Simulation summary

Pt5Zn4Ga in P4/mmm, (101) surface, 11.2 Å film
functional: HSE06
calculated band gap: 0.00 eV

orthorhombic In1 N4 Sc1 Y2 in Pmmm, pressurized to 2.5 GPa
functional: LDA
calculated smallest direct gap: 0.604 eV

Cs₂O (0001) deposited on GaAs (111)A, fit 2
functional: r²SCAN+rVV10 with HSE06 band edges
E_v(Cs₂O) - E_v(GaAs): 0.573 eV
E_c(Cs₂O) - E_c(GaAs): 1.53 eV

MgTiIr2 in Fm-3m
functional: r²SCAN
bulk elastic modulus: 215 GPa

(110)-oriented orthorhombic Au2 Mg3 Zr1 surface in Pmc2₁, 8.1 Å thick
functional: PET-OMAD-S (machine-learned potential)
surface energy σ: 1.27 J m-2

rhombohedral Nb2 S4 Se2 Ti1 in R3m
functional: HSE06
maximum absolute local magnetic moment on Nb (atomic-sphere integration): 0.50 μB

monoclinic Cu1 La2 Te4 in P2₁/m
functional: HSE06
calculated band gap: 0.00 eV

monoclinic Mg2 O9 Sn1 Ta2 in Cc
functional: HSE06
calculated band gap: 4.83 eV

tetragonal Co4 Ga5 Pt1 in P4/mmm
functional: r²SCAN
resistivity–mean free path product along the worst axis: 54.0 ×10⁻¹⁶ Ω m²

triclinic Ag1 F6 H3 in P-1
functional: r²SCAN+rVV10 shifted to the HSE06 gap
calculated absorption onset energy minus bandgap: 0.02 eV
direct absorption onset at α = 10 μm⁻¹: 2.77 eV
linear absorption coefficient (direct transitions, 589 nm): 0.00 per μm
limiting efficiency of a 0.5-micrometre-thick solar cell based on the direct absorption spectrum: 15.7 %

tetragonal Eu1 Ge3 Ir1 in I4mm
functional: vdW-DF-cx
cell parameter a: 4.401 Å
cell parameter along the c axis: 10.001 Å
lab value: a = 4.43, c = 10.041 Å (tetragonal BaNiSn3-type, powder XRD)

orthorhombic Ba1 Co1 O5 Sm2 in Immm
functional: r²SCAN+U
remark: 4f levels left out
calculated band gap: 2.28 eV

monoclinic La3 Ni4 Zn7 in C2/m
functional: r²SCAN
L* value: 82
a*: 0.00
b*: 2
CIELAB chroma C*: 2

LaRu2PdGa4 in R-3m
functional: r²SCAN
La 5d projected DOS at the Fermi level (states/eV per La atom): 0.75
La 4f projected DOS at the Fermi level (states/eV per La atom): 0.11
Ru 4d projected DOS at the Fermi level (states/eV per Ru atom): 0.92
Pd 4d projected DOS at the Fermi level (states/eV per Pd atom): 0.20
Ga 4s projected DOS at the Fermi level (states/eV per Ga atom): 0.027
Ga 4p projected DOS at the Fermi level (states/eV per Ga atom): 0.27

monoclinic Co1 P1 S3 in C2/m
functional: r²SCAN+D3
remark: D3 may have made this false; in its own antiferromagnetic order
magnetization M: 0.00 μB per atom

wurtzite AlN in P63mc, C on N's site next to Zn on Al's site
functional: HSE06
metastable double donor level (+/2+) above E_v: 1.45 eV
metastable double donor level (+/2+) below E_c: 4.15 eV
metastable donor level (0/+) above E_v: 0.52 eV
metastable donor level (0/+) below E_c: 5.08 eV

GeSe (100) with a Bi₂O₂S (021) overlayer
functional: r²SCAN+rVV10
W_sep: 0.511 J m-2
shortest distance across the interface: 1.94 Å
potential step due to the interface dipole: -0.918 eV

orthorhombic Gd1 N5 Si3 in P2₁2₁2₁
functional: r²SCAN
principal component of the electric field gradient at the gadolinium site: -19.3 ×10²¹ V/m²
Gd quadrupolar asymmetry parameter η_Q: 0.96
magnitude of e²qQ/h at the Gd site: 594 MHz
Gd NQR frequency ν_NQR (highest line): 339 MHz

scheelite-type NaLaW₂O₈ in I-4
functional: r²SCAN
m_e* in the ab plane: 2.1 mₑ
electron effective mass along c: 3.2 mₑ

tetragonal Al2 Ba1 Pd1 Pt1 in P4/nmm
functional: r²SCAN
Ba 5d projected DOS at the Fermi level (states/eV per Ba atom): 0.60
Pd 4d projected DOS at the Fermi level (states/eV per Pd atom): 0.21
Pt 5d projected DOS at the Fermi level (states/eV per Pt atom): 0.27
Al 3p projected DOS at the Fermi level (states/eV per Al atom): 0.65

tetragonal Ag2 Se4 Si1 Zn1 in I-4, Ag monovacancy (VAg), Wyckoff 2c, x = 0, y = 0.5, z = 0.25
functional: HSE06
acceptor level (-/0) above E_v: 0.09 eV
acceptor level (-/0) below E_c: 1.88 eV

galena (PbS) in Fm-3m, -1.5% [110] uniaxial strain
functional: r²SCAN+rVV10
lowest ω_opt(Γ) (< 0 if imaginary): 58.67 1/cm

NbCoB2 in Pnma, (010) surface, 7.9 Å film
functional: HISS
calculated band gap: 0.00 eV

orthorhombic Hg2 O3 Te1 in Pma2, n-type carriers
functional: r²SCAN with spin–orbit coupling
Seebeck coefficient at 600 K and a carrier concentration of 1e+18 cm⁻³: -553 μV K⁻¹
Seebeck coefficient at 600 K and a carrier concentration of 1e+19 cm⁻³: -358 μV K⁻¹
Seebeck coefficient at 600 K and a carrier concentration of 1e+20 cm⁻³: -188 μV K⁻¹
Seebeck coefficient at 600 K and a carrier concentration of 1e+21 cm⁻³: -103 μV K⁻¹

chalcopyrite-type BeSiP₂
functional: r²SCAN with spin–orbit coupling
σ/τ at zero doping and T = 900 K: 0.0021 ×10¹⁸ per Ω m s

hexagonal Sb6 Ti6 Zr1 in P6/mmm
functional: r²SCAN
magnitude of e²qQ/h at the Ti site: 29.1 MHz
Ti NQR frequency ν_NQR (highest line): 5.90 MHz

trigonal F6 Na2 Ti1 in P321, n-type carriers
functional: r²SCAN with spin–orbit coupling
remark: The electrons are so heavy that they may hop rather than move in bands, which the calculation assumes
Seebeck coefficient at 600 K and a carrier concentration of 1e+18 cm⁻³: -856 μV K⁻¹
Seebeck coefficient at 600 K and a carrier concentration of 1e+19 cm⁻³: -658 μV K⁻¹
Seebeck coefficient at 600 K and a carrier concentration of 1e+20 cm⁻³: -459 μV K⁻¹
Seebeck coefficient at 600 K and a carrier concentration of 1e+21 cm⁻³: -261 μV K⁻¹

Na2S in Pnma
functional: r²SCAN
Fröhlich polaron constant α of conduction electrons: 2.03
polaron binding energy for electrons: 66 meV
conduction-band polaron mass: 0.42 mₑ
hole Fröhlich coupling constant: 4.77
binding energy of the hole polaron: 163 meV
average LO phonon energy: 32 meV

Mo2C in Pnnm
functional: r²SCAN
L* value: 79
a*: 1
b*: 2
CIELAB chroma C*: 2

orthorhombic Ag5 Al4 Ba2 Ga1 in Amm2
functional: r²SCAN
volume-normalised absorption cross-section of a small spherical particle in water over 400–700 nm: 15 μm²/μm³
volume-normalised absorption cross-section of a small spherical particle in water over 700–1350 nm: 5.1 μm²/μm³

tetragonal Ag4 Au4 In1 in I4/mmm
functional: r²SCAN
ε_2^inter(3 eV): 5.7
ε_2^inter(5 eV): 3.8

orthorhombic K1 Rb1 S1 in Pnma, holes
functional: r²SCAN with spin–orbit coupling
peak thermoelectric power factor per relaxation time at 600 K: 9.0 ×10¹⁰ W/(m K² s)